Computed values

Crystal & Symmetry & Case & Functional & Remark & Coefficient of the T-linear term in the electronic heat capacity [mJ/(mol K²)] & experiment \\
\hline
VSn$_2$Pt$_2$S$_{10}$ & P-3m1, no. 164 & - & PBEsol+DMFT & - & 53.22 & - \\
VPdAg & C2/c, no. 15 & - & PBEsol+DMFT & - & 10.719 & - \\
Ba4Ni & Pm-3m & - & PBEsol+DMFT & - & 11.135 & - \\
Ta$_2$CrIr & P4/mmm, no. 123 & - & PBEsol+DMFT & - & 7.060 & - \\
Cr$_3$Al & Pm-3n, no. 223 & - & PBEsol+DMFT & - & 8.528 & - \\
Ti$_5$FeZn$_4$ & P4/mmm, no. 123 & - & PBEsol+DMFT & - & 22.28 & - \\
Ti2CPb & C2/m & - & PBEsol+DMFT & - & 6.280 & - \\
Ta$_3$MoN$_2$ & P3m1, no. 156 & +1.5% (0001) biaxial strain & PBEsol+DMFT & - & 8.448 & - \\
Sc$_3$IrRh$_2$Ga$_3$ & P-62m, no. 189 & - & PBEsol+DMFT & - & 14.760 & - \\
NbW$_2$Co$_4$ & I4mm, no. 107 & - & PBEsol+DMFT & - & 92.82 & - \\
1T-niobium(IV) selenide (NbSe2) & - & - & PBEsol+DMFT & - & 4.752 & NbSe2 (P63/mmc): Sommerfeld coefficient = 19.08 mJ/(mol K²) (from 0.6 to 10 K, by relaxation calorimetry, on a single crystal) \\
PdCuSn & P4/nmm & - & PBEsol+DMFT & - & 3.183 & - \\
Zr2PdSi2 & P4/mbm & - & PBEsol+DMFT & - & 5.495 & - \\
ScFe$_6$Ge$_6$ & P6/mmm, no. 191 & - & PBEsol+DMFT & not the ground state & 241.7 & - \\
Sr$_2$Ni$_4$GeP$_3$ & Amm2, no. 38 & - & PBEsol+DMFT & - & 14.04 & - \\
V$_3$NbAl$_2$N$_2$ & P3m1, no. 156 & -1.5% (11-20) biaxial strain & PBEsol+DMFT & - & 12.568 & - \\
anti-CdI2-type dititanium monoxide (Ti2O) & P-3m1, no. 164 & [11-20]–[1-100] shear strain: +1.5% & PBEsol+DMFT & - & 3.024 & - \\
CoNiW2P4 & P-3m1 & at 4.5 GPa & PBEsol+DMFT & - & 7.304 & - \\
Ni$_6$BSn$_2$(111) slab & Fm-3m, no. 225 & 13.0 Å thick layer & PBEsol+DMFT & - & 18.549 & - \\
ZnNi5 & Cmmm & - & PBEsol+DMFT & - & 64.62 & - \\
IrCo$_2$NiGa$_4$ & R-3m, no. 166 & - & PBEsol+DMFT & - & 38.440 & - \\
Zr$_4$FeNiSb$_2$ & Pm, no. 6 & - & PBEsol+DMFT & - & 17.608 & - \\
FeNi$_2$Te$_4$ & C2/m, no. 12 & - & PBEsol+DMFT & - & 20.090 & - \\
TiS (titanium monosulphide) & P6$_3$/mmc, no. 194 & - & PBEsol+DMFT & - & 4.786 & - \\